Calculated properties

formula  space group  method  r2SCAN+SOC band gap [eV]  measured
Ba3CaTe4  Cmmm  r2SCAN + spin-orbit coupling  1.62  -
Na3PdRh3S8  R-3m  r2SCAN + spin-orbit coupling  0.69  -
rhombohedral lanthanum aluminum oxide  -  r2SCAN + spin-orbit coupling  4.38  band gap 5.6 eV (single crystal, optical measurement)
Hg2CdZnS4  I-42m  r2SCAN + spin-orbit coupling  0.75  -
C10S2Cl6  Pc  r2SCAN + spin-orbit coupling  2.15  -
AgBi2SbS6  R3  r2SCAN + spin-orbit coupling  0.80  -
phosphorus triiodide  P-31m  r2SCAN + spin-orbit coupling  1.64  -
Cs2LiAsBr6  Fm-3m  r2SCAN + spin-orbit coupling  2.52  -
Mg2TeSe  P4/mmm  r2SCAN + spin-orbit coupling  1.10  -
K2CdBr4  P2_1  r2SCAN + spin-orbit coupling  3.77  -
SrY2S4  Cmcm  r2SCAN + spin-orbit coupling  1.70  SrY2S4 (orthorhombic, Pnma): band gap 3.1 eV
NaB15  I2_12_12_1  r2SCAN + spin-orbit coupling  1.59  -
Cs2ScI5  I4mm  r2SCAN + spin-orbit coupling  2.67  -